Simulation summary

Q: What does r²SCAN+rVV10 give for Bi₄Au₃Gd₃ [I4̄3d, No. 220]?
A: The crystal density is 12.24 g/cc, the decomposition energy (negative if stable) is -41 meV atom⁻¹ and the energy of cohesion is 4.22 eV atom⁻¹.

Q: What does r²SCAN+rVV10 give for bismuth selenobromide (BiSeBr) [Pnma, No. 62]?
A: The volume is 30 Å³ per atom.

Experiment gives GaAs (F-43m) at ambient pressure a hole mass of 0.5 m_e (298 K), a shear modulus of 46.6 GPa, a Young's modulus of 116 GPa and a C11 of 118.8 GPa (single crystal, 293 K, ultrasonic). Experiment gives GaAs (cubic, F-43m) at ambient pressure a C12 of 54 GPa (single crystal, 298 K, adiabatic).
Task: estimate the PBEsol result for cubic gallium arsenide (at 4 GPa).
Answer: directional harmonic mean hole mass ⟨1/mh*⟩⁻¹ 0.106 m_e, Hill shear modulus 44.79 GPa, Young's modulus (Voigt–Reuss–Hill average) 114.7 GPa, elastic constant C11 127.1 GPa and elastic constant C12 66.68 GPa

Task: estimate the PET-MAD-S 1.6 (machine-learned potential) result for NbTiN2 [R3m].
Answer: Hill shear modulus 42.19 GPa, Young's modulus (Voigt–Reuss–Hill average) 118.6 GPa, elastic constant C11 245.9 GPa, elastic constant C12 175.8 GPa, elastic constant C13 186.9 GPa and elastic constant C33 333.1 GPa

Task: estimate the r²SCAN result for RuCoMnSi [F4̄3m, No. 216].
Answer: crystal density 8.46 g/cc, decomposition energy (negative if stable) 67 meV atom⁻¹, energy of cohesion 5.19 eV atom⁻¹ and D(EF) 0.40 per eV per atom

Q: What does PBE0 give for xenotime-type lutetium arsenate (on the lattice of LuVO4)?
A: The calculated band-gap energy is 6.4 eV.

Q: What does r²SCAN give for BeNi₃Sc₃Si₂ [P6̄2m, No. 189]?
A: The shear modulus is 76 GPa and the Young's modulus (Y) is 192 GPa.

Experimentally, NiS (R3m) has a volume of 13.96 Å³/atom (diffraction).
Q: What does PBEsol give for nickel(II) sulfide (NiS) [P4₂/mmc, No. 131]?
A: The volume is 15 Å³ per atom.

As measured, BeO (P63mc) at ambient pressure has a volume of 6.90 Å³/atom (diffraction).
Task: estimate the Tersoff (force field) result for wurtzite beryllium oxide [P6₃mc, No. 186] (at 10 GPa).
Answer: volume 7 Å³ per atom

Q: What does r²SCAN give for BiCaO₂Br [I4mm, No. 107]?
A: The decomposition energy (negative if stable) is 11 meV atom⁻¹.

Task: estimate the r²SCAN result for 2H-silicon (+3% biaxial strain in the (0001) plane, other dimensions held).
Answer: strain energy 26.78 meV atom⁻¹ and mean in-plane normal stress in the tension-positive convention 6.670 GPa

Task: estimate the r²SCAN result for AgTe3 [C2].
Answer: crystal density 5.97 g/cc, decomposition energy (negative if stable) 79 meV atom⁻¹, energy of cohesion 2.38 eV atom⁻¹ and D(EF) 0.11 per eV per atom

Q: What does MACE-MPA-0 (machine-learned potential) give for Hg₂SnCdSe₄ [Pmmm, No. 47] (-1.5% biaxial strain in the (001) plane)?
A: The strain energy is 2.635 meV atom⁻¹ and the mean in-plane normal stress in the tension-positive convention is -1.130 GPa.

Q: What does PBE give for SnAuAg [R3m, No. 160]?
A: The N(E) within ~0.2 eV of EF is 0.325 states/eV per atom and the average vF is 9.113 10⁵ m/s.

Q: What does PBEsol give for PdBaH₂ [P4/mmm, No. 123]?
A: The heat of formation is -0.5 eV atom⁻¹.

Q: What does r²SCAN+rVV10 give for SnZrO₄ [Pmn2₁, No. 31]?
A: The calculated band-gap energy is 3.0 eV.

Task: estimate the PBEsol result for AlBAs2 [R3m] (-2.25% biaxial strain in the (0001) plane).
Answer: Debye temperature from elastic wave velocities 454.8 K

Q: What does PBE give for Ni₂TiHfSi₂ [P2₁/m, No. 11]?
A: The crystal density is 7.92 g/cc, the energy of cohesion is 5.92 eV atom⁻¹ and the D(EF) is 0.15 per eV per atom.

Task: estimate the HSE06 result for Be₂Cu₅I₉ [P1, No. 1].
Answer: calculated direct gap Eg^dir 3.57 eV

Experiment gives TiSi2 (Fddd) at ambient pressure a plasma energy of 4.2 eV (optical).
Task: estimate the r²SCAN result for C54-titanium disilicide (at 2 GPa).
Answer: N(E) within ~0.2 eV of EF 0.339 states/eV per atom, direction-averaged ωp 5.372 eV and direction-averaged ρλ 11.97 10⁻¹⁶ Ω m²

Task: estimate the PBEsol result for PtTiSi [F4̄3m, No. 216].
Answer: heat of formation -1.0 eV atom⁻¹

Q: What does r²SCAN+rVV10 give for AgBa₂O₂Cl [R3̄m, No. 166]?
A: The net magnetic moment μ is 0.0 μ_B/atom.

Task: estimate the PET-OMat-S (machine-learned potential) result for a sheet of In3Al2GaSe3Te3.
Answer: heat of formation -0.4 eV atom⁻¹

Task: estimate the r²SCAN result for Na2Ta4W5H11 [I4mm].
Answer: crystal density 12.17 g/cc, energy of cohesion 4.57 eV atom⁻¹ and D(EF) 0.23 per eV per atom

Task: estimate the r²SCAN+rVV10 result for CaSrIBr₃ [P2₁, No. 4].
Answer: crystal density 4.15 g/cc, decomposition energy (negative if stable) 31 meV atom⁻¹ and energy of cohesion 3.90 eV atom⁻¹

Q: What does r²SCAN+rVV10 give for AlAgGeTe₄ [I4̄, No. 82]?
A: The volume is 31 Å³ per atom.

Q: What does vdW-DF give for ordered GaP₀.₅As₀.₅ [R3̄m, No. 166]?
A: The heat of formation is 0.0 eV atom⁻¹.

Q: What does PBEsol give for LaIrSi3 [I4mm]?
A: The N(E) within ~0.2 eV of EF is 0.324 states/eV per atom, the direction-averaged ωp is 3.966 eV, the ab-plane unscreened plasma frequency is 4.004 eV, the intraband plasma energy for polarisation parallel to the c axis is 3.889 eV, the direction-averaged ρλ is 18.75 10⁻¹⁶ Ω m² and the in-plane ρ0 × λ (⊥ c) is 18.79 10⁻¹⁶ Ω m².

Q: What does r²SCAN give for Sc8O11 [P-1]?
A: The ε_inf is 5.88, the lowest optic-mode frequency ω_opt,min is 158 cm-1, the highest phonon frequency at Γ with the non-analytical term correction is 692 cm-1, the max. principal BEC of Sc is 5.25 e and the maximum refractive index n over all polarization directions is 2.57.

Task: estimate the HSE06+D3 result for nitrosyl fluoride (NOF) [Pnma, No. 62].
Answer: calculated band-gap energy 5.3 eV

Task: estimate the PBE force theorem result for VCrBr₄ [C2/c, No. 15] (transition: Néel).
Answer: Curie–Weiss temperature from the magnetic force theorem -108 K, magnon bandwidth from the magnetic force theorem 36 meV and magnon speed vm (force theorem) 9.0 km s⁻¹

Task: estimate the r²SCAN+rVV10 result for defect chalcopyrite Al₂HgSe₄.
Answer: phonon-renormalised electron mass (Fröhlich polaron) 0.222 m_e, dimensionless Fröhlich parameter α (electrons) 0.75 and large electron polaron binding energy 16.7 meV